Computed values

formula; symmetry; system; measured; functional; remark; highest zone-center phonon frequency [cm-1]
SrLa2AlO; P4/mmm; -; -; HSE06; without LO-TO splitting; 335
Rb2CaBr4; I4/mmm; -; -; PBEsol; without LO-TO splitting; 231
Nb4Mn; I4/m; -; -; HSE06; without LO-TO splitting; 251
MgYScIn; F-43m; -; -; PBEsol; without LO-TO splitting; 237
SrYScTe4; P2/m; +2.4% biaxial strain in the (001) plane, other dimensions held; -; r2SCAN; without LO-TO splitting; 212
V2CGe; R3m; -; -; PBEsol; without LO-TO splitting; 691
magnesium metatitanate (MgTiO3); Cmcm; -; MgTiO3 (R-3): highest zone-centre phonon = 714 cm⁻¹ (powder, 293 K, Raman spectroscopy); SevenNet-0 (machine-learned potential); without LO-TO splitting; 666
Ca2Pd2InSn3; Cm; -; -; PET-OMat-S (machine-learned potential); without LO-TO splitting; 168
HfRh2Zn; Pmmm; -; -; HSE06; without LO-TO splitting; 210
M'-type dysprosium tantalate; -; -; -; r2SCAN; without LO-TO splitting; 817
InGaPSb; Pmm2; on the lattice of InGaAsSb; -; PBEsol; without LO-TO splitting; 290
Sn(SO4)2·2H2O; P21/c; -; -; r²SCAN+rVV10; without LO-TO splitting; 3045
WCo3In2; P4/mmm; -; -; r2SCAN; without LO-TO splitting; 234
Sr2CuZnO4; P4/mmm; +2% biaxial strain in the (001) plane, other dimensions held; -; r2SCAN; without LO-TO splitting; 757
AuCu2In; P4/mmm; -; -; PBEsol; without LO-TO splitting; 192
BaP2B2O7; R-3m; -; -; PBEsol; without LO-TO splitting; 1336